r2SCAN with HSE06 band edges gives Ag vacancy in KAg5S3 [P-62c] (site 6g at 0.47 0 0, in the growth that favours it most) an energy of formation for net charge +1 with the electron chemical potential at the VBM of 1.10 eV, an energy of formation for net charge 0 with the electron chemical potential at the VBM of 1.22 eV and an energy of formation for net charge -1 with the electron chemical potential at the VBM of 1.36 eV.
r2SCAN+U+rVV10 predicts that Mo2KBr11 [No. 2] has an energy above the convex hull of 109 meV atom⁻¹ and a theoretical density of 4.47 g/cm^3.
r2SCAN+rVV10 and r2SCAN predicts that TaBa3As3O [No. 62] has a Frohlich constant for electrons of 1.68, an Eb (electron polaron) of 35 meV, an electron polaron effective mass of 0.97 mₑ, a Fröhlich α (holes) of 2.05, a polaron binding energy Ep (holes) of 43 meV and a polaronic hole mass of 1.5 mₑ.
r2SCAN meta-GGA predicts that Pt3MgLa2P4 [No. 115] has an average Bader volume per La atom of 20.8 Å3, an average Bader volume per Mg atom of 5.7 Å3, an average Bader volume per Pt atom of 21.0 Å3 and an average Bader volume per P atom of 18.7 Å3.
r2SCAN meta-GGA gives Rh5VMg4 [No. 123] a reflectance at a wavelength of 450 nm of 53 %, a reflectance at a wavelength of 550 nm of 56 %, a reflectance at a wavelength of 633 nm of 57 % and a reflectance at a wavelength of 650 nm of 58 %.
r2SCAN+rVV10 predicts that a (10-1)-oriented GaN5O14 surface [No. 5] (remark: may be polar) has a surface energy per unit area of 0.54 J/m².
r2SCAN+U+rVV10 and HSE06 gives FeTlBr3 [No. 62] a static k value of 12.5.
r2SCAN shifted to the HSE06 gap predicts that strontium mononitride (SrN) [No. 12] has a calculated absorption onset energy minus bandgap of 0.15 eV, an absorption threshold for vertical transitions at α = 10 μm⁻¹ of 1.25 eV, an optical absorption coefficient for vertical transitions at a wavelength of 589 nm of 18 per μm and an ideal solar cell efficiency for a 0.5 μm thick absorber with direct absorption only of 27.1 %.
r2SCAN+U gives Ir2NiSr3O9 [No. 164] a calculated SOC-corrected band gap of 0.00 eV.
rev-vdW-DF2 gives Sn3Ru6TaZr2 [No. 65] (remark: doubtful: it includes the strain energy of another functional's geometry) a formation enthalpy of -0.25 eV per atom.
r2SCAN meta-GGA predicts that Ga5AgY [No. 123] has an unscreened intraband plasma energy of 6.36 eV, a minimum principal-axis bare plasma energy ħω_p,min of 5.17 eV, a lowest-energy plasmon of 13.74 eV, a plasmonic figure of merit −ε′/ε″ at 633 nm of 0.43, a solar absorptance of an opaque sample of 27 % and a fraction of daylight transmitted by a 10-nm-thick film of 16 %.
HSE06 + SOC gives holes in Sr3Ga3TaSi2O14 [P321] a Seebeck coefficient α for a doping density of 1e+18/cm³ at 300 K of 740 uV/K, a Seebeck coefficient α for a doping density of 1e+19/cm³ at 300 K of 542 uV/K, a Seebeck coefficient α for a doping density of 1e+20/cm³ at 300 K of 344 uV/K and a Seebeck coefficient α for a doping density of 1e+21/cm³ at 300 K of 146 uV/K.
r2SCAN+rVV10 gives H8O8P2 [No. 56] a volume per atom of 9.5 Å³/atom. Experiment gives it a volume of 10.03 Å³/atom (diffraction).
PET-MAD-S 1.6 (machine-learned potential) gives ZnMgPb2Te4 [No. 6] a formation enthalpy of -0.57 eV per atom.
r2SCAN + SOC gives mobile electrons in Mg(ClO3)2·2H2O [No. 14] a maximum S²σ/τ at 300 K of 12 ×10¹⁰ W/(m K² s), a maximum S²σ/τ at 600 K of 27 ×10¹⁰ W/(m K² s) and a maximum S²σ/τ at 900 K of 35 ×10¹⁰ W/(m K² s).
r2SCAN+rVV10 gives SnTiTe2 [No. 166] a DOS at the Fermi level of 0.58 per eV per atom.